First-principles data

tristrontium aluminate (Sr3Al2O6) (space group I4/mmm, no. 139)
functional: r²SCAN
stiffness matrix element C11: 210 GPa
stiffness matrix element C12: 146 GPa
stiffness matrix element C13: 63.5 GPa
stiffness matrix element C33: 242 GPa
stiffness matrix element C44: 73.8 GPa
stiffness matrix element C66: 148 GPa

silicon(IV) oxide (SiO2) (space group Ama2, no. 40)
functional: rigid-ion Morse (force field)
remark: doubtful
volume: 17.0 Å³ per atom
experiment: SiO2 (P3221): volume = 12.56 Å³/atom (298 K, diffraction)